Simulation summary

[r²SCAN+rVV10] C10H10BCl3CuF4N2S2 in P-1: hull distance = 172 meV per atom, energy of cohesion = 4.70 eV/atom, ρ = 2.00 g/cc
[r²SCAN+rVV10] SrPaCl6 in R-3: hull distance = 40 meV per atom, energy of cohesion = 4.58 eV/atom, ρ = 3.60 g/cc, formation energy E_f calculated with spin–orbit coupling (SOC) = -2.493 eV/atom
[r²SCAN+rVV10] Tl2DyInI6 in R3 (remark: 4f levels left out): hull distance = 48 meV per atom, ρ = 5.43 g/cc, formation energy E_f calculated with spin–orbit coupling (SOC) = -0.951 eV/atom
[r²SCAN+rVV10] LiSc(IO3)4 in P-1: hull distance = 3 meV per atom, energy of cohesion = 3.60 eV/atom, ρ = 4.74 g/cc, formation energy E_f calculated with spin–orbit coupling (SOC) = -1.044 eV/atom
[r²SCAN+rVV10] Rb(O2)F2 in P-1: hull distance = 65 meV per atom, energy of cohesion = 2.87 eV/atom, ρ = 3.02 g/cc
[r²SCAN+rVV10] CdHCl3 in P2_1/m: hull distance = 15 meV per atom, energy of cohesion = 2.62 eV/atom, ρ = 3.34 g/cc
[r2SCAN] Lu2S3 in Pnma: hull distance = 56 meV per atom, energy of cohesion = 5.77 eV/atom, ρ = 7.29 g/cc; vs experiment: Lu2S3 (rhombohedral, R-3c): density 6.26 g/cm³ (298 K)
[r2SCAN] calcium peroxide in Pna2_1: hull distance = 0.0 meV per atom, energy of cohesion = 4.75 eV/atom, ρ = 3.22 g/cc; vs experiment: CaO2 (I4/mmm): density 3.23 g/cm³
[r2SCAN] Cs2In2As2O7 in Imm2: hull distance = 70 meV per atom, energy of cohesion = 4.08 eV/atom, ρ = 4.24 g/cc
[r²SCAN+U] NaPbMnO4 in Imma: hull distance = 102 meV per atom, ρ = 6.17 g/cc, formation energy E_f calculated with spin–orbit coupling (SOC) = -1.554 eV/atom
[r²SCAN+U+rVV10] MgNiCo5O12 in P1: hull distance = 136 meV per atom, ρ = 5.10 g/cc
[r2SCAN] RbAg3Cd4F12 in Im-3: hull distance = 30 meV per atom, energy of cohesion = 3.33 eV/atom, ρ = 5.84 g/cc
[r²SCAN+U] PbInMoF6 in P-31c: hull distance = 103 meV per atom, ρ = 5.32 g/cc, formation energy E_f calculated with spin–orbit coupling (SOC) = -2.396 eV/atom
[r2SCAN] BaSrCaWO6 in F-43m: hull distance = 38 meV per atom, energy of cohesion = 6.12 eV/atom, ρ = 6.25 g/cc, formation energy E_f calculated with spin–orbit coupling (SOC) = -3.022 eV/atom
[r²SCAN+U] Rb2UBr5F in Cm: hull distance = 30 meV per atom, ρ = 4.22 g/cc
[r2SCAN] Rb2LiGa3F12 in R-3m: hull distance = 8 meV per atom, energy of cohesion = 4.25 eV/atom, ρ = 3.95 g/cc
[r2SCAN] Tm2CdS4 thiospinel (remark: 4f levels left out): hull distance = 0.0 meV per atom, ρ = 5.60 g/cc; vs experiment: density 5.64 g/cm³ (spinel, X-ray density)
[r2SCAN] LuMg2Cr3S8 in R-3m: hull distance = 37 meV per atom, energy of cohesion = 4.43 eV/atom, ρ = 3.78 g/cc
[r2SCAN] BaSi2O2N2 in Cmc2_1: hull distance = 0.0 meV per atom, energy of cohesion = 6.09 eV/atom, ρ = 4.53 g/cc
[r2SCAN] Li4CeNp3S8 in R-3m: hull distance = 32 meV per atom, energy of cohesion = 4.88 eV/atom, ρ = 5.37 g/cc
[r²SCAN+rVV10] lanthanum monoxide in P6_3/m: hull distance = 124 meV per atom, energy of cohesion = 6.55 eV/atom, ρ = 5.15 g/cc
[r²SCAN+U] BaW4O12 in Im-3m (remark: One compound that might be among its lowest competing phases, W8O21 (from the Materials Project, space group Pbam, with 116 atoms in its primitive cell), went uncalculated, so the energy above the hull may be too low): hull distance = 67 meV per atom
[r2SCAN] erbium oxysulfide in P-3m1 (remark: 4f levels left out): hull distance = 0.0 meV per atom, ρ = 8.38 g/cc; vs experiment: density 8.16 g/cm³ (X-ray)
[r2SCAN] RbBaPaO4 in I4mm: hull distance = 6 meV per atom, energy of cohesion = 6.16 eV/atom, ρ = 6.42 g/cc, formation energy E_f calculated with spin–orbit coupling (SOC) = -3.243 eV/atom